[HSE06] Ga2Al2Pd2Sc3 [Pm, monoclinic]: computed band gap = 0.00 eV
[SCAN+rVV10] Al5Cr6Mn [Cmmm, orthorhombic] (remark: doubtful: the run may have ended in a false, metastable or unconverged electronic or spin state): net spin moment = 1.43 Bohr magnetons per atom
[r2SCAN+rVV10] Tl5SbSe6 [C2/m, monoclinic]: antimony electric field gradient (Vzz) = 1.53 ×10²¹ V/m², EFG asymmetry parameter η at the Sb site = 0.03, Sb quadrupolar coupling magnitude = 20.1 MHz, highest-frequency Sb NQR line = 6.04 MHz
[r2SCAN] Mn3Nb2Si [P63/mmc, hexagonal]: volume scaling exponent of the magnetic moment = 2.26, bulk modulus B = 179 GPa
[r2SCAN] AlAu3Ca2Ge4 [P-4m2, tetragonal]: Al quadrupolar coupling magnitude = 5.81 MHz, highest-frequency Al NQR line = 1.74 MHz
[r2SCAN+rVV10] 3R-GaCuO2: volume per atom = 10.8 A^3/atom; vs measured: volume 11.32 Å³/atom (diffraction)
[r2SCAN] face-centered cubic Nd: perceptual lightness L* = 82, a* (CIELAB colour) = 1, CIELAB yellow-blue coordinate b* = 2, chroma C* = 2
[r2SCAN+rVV10] Fr6H5Br [C2/m]: avg. Bader charge (Fr) = 0.77 e, avg. Bader charge (H) = -0.76 e, avg. Bader charge (Br) = -0.83 e
[r2SCAN] NbAmCa2O6 [Pc, monoclinic]: minimum Nb–O interatomic distance = 1.97 Å, minimum Am–O interatomic distance = 2.26 Å, minimum Ca–O interatomic distance = 2.27 Å
[BEEF-vdW] B1 HfN: longitudinal wave velocity vl = 5.88 km s⁻¹, transverse sound velocity vt = 3.33 km s⁻¹, Debye temperature θD = 478 K; vs measured: Debye temperature 421 K (calorimetric)
[r2SCAN+rVV10] AlH4 [P-31m, trigonal]: aluminum electric field gradient (Vzz) = 0.42 ×10²¹ V/m², EFG asymmetry parameter η at the Al site = 0.00, Al quadrupolar coupling magnitude = 1.48 MHz, highest-frequency Al NQR line = 0.443 MHz
[r2SCAN+rVV10] Y2PbO2 [I4/mmm, tetragonal]: polarization contrast in reflectance at 633 nm = 64 points
[r2SCAN with HSE06 band edges] alpha-B6O, Cl on the O site, in the growth that favours it most (remark: further charges may be stable): formation energy ΔEf with the Fermi level at the center of the bandgap = 2.25 eV
[r2SCAN] NH4RbBr2 [I41/amd, tetragonal]: occupation n_4p per Br atom = 5.8, mean energy of the filled bromine 4p states measured from the valence band edge = -0.36 eV
[HSE06] AlCuSiSe4 [I-4, tetragonal]: computed direct band gap = 3.18 eV, computed fundamental gap including spin–orbit effects = 3.11 eV
[r2SCAN with HSE06 band edges] AgCuHgSiS4 [I-4], Eu on Hg's site: donor level (+/0) above Ev = 0.71 eV, donor level (+/0) below Ec = 0.75 eV